Computed values

rhombohedral Nb4P3N in R-3m by r2SCAN+rVV10 -> net magnetization 0.00 μB per atom
tetragonal Ca5Al2Bi in I4/mcm by r²SCAN -> resistivity–mean free path product along the worst axis 56.0 ×10⁻¹⁶ Ω m², spin polarisation of the current -20 %
triclinic V6O7F5 in P1 by r2SCAN+U -> effective valence band density of states (300 K) 1.6e+20 per cm³, ΔE to next VB (same spin) 0.12 eV, energy distance to the opposite-spin VBM 2.16 eV
rhombohedral MgCd2Hg2Se5 in R3m by PET-OMat-S+D3(BJ) (machine-learned potential) -> modulus of rigidity (Hill average) 13.85 GPa, polycrystalline Young's modulus (Hill) 37.92 GPa, single-crystal elastic constant C11 72.10 GPa, single-crystal elastic constant C12 39.06 GPa, single-crystal elastic constant C13 34.06 GPa, single-crystal elastic constant C33 74.30 GPa
orthorhombic CsKEu2I6 in Amm2 by r2SCAN+rVV10 -> magnitude of the K quadrupole coupling constant 1.24 MHz, highest zero-field quadrupole resonance frequency of the K nuclei 0.620 MHz, zz component of the Eu electric-field-gradient tensor in its principal axis system 1.83 ×10²¹ V/m², Eu quadrupolar asymmetry parameter η_Q 0.66, magnitude of the Eu quadrupole coupling constant 40.0 MHz, highest zero-field quadrupole resonance frequency of the Eu nuclei 11.2 MHz
rhombohedral CdGaSbS in R3m, electron transport by r2SCAN+SOC (remark: The undoped crystal's own electrons and holes change the coefficient by 10 μV/K or more up to 10¹⁸ per cm³ at 600 K and up to 10¹⁸ at 900 K, and the second set's often at heavier doping and lower temperature too. Those values hang on the gap, and on giving electrons and holes the same relaxation time. r2SCAN usually makes a gap too narrow. HSE06 gives these bands a gap of 0.68 eV) -> maximum power factor per unit relaxation time (PF/τ) for Seebeck magnitudes ≥ 100 μV/K at 900 K 7.6 ×10¹⁰ W/(m K² s)
Li10BaLa4Al4SiO20 in I-42m by an estimate of Ce³⁺'s light (PBEsol ΔSCF and a learned potential's force constants, scaled to measurement) -> estimated E_em (Ce³⁺, 5d→4f) 3.13 eV
orthorhombic WCoPt6 in Fmmm, in the WCoNi6 lattice by GGA-PBEsol -> mean nearest-neighbour distance 2.432 Å, ⟨d⟩ from the Pt site to its 12 NNs 2.494 Å